Laboratory data

formula, source, quadrupole coupling [MHz]
"GaN (P63mc, for ⁶⁹Ga, by nuclear magnetic resonance, on a polycrystal, for Ga)", measured, 2.8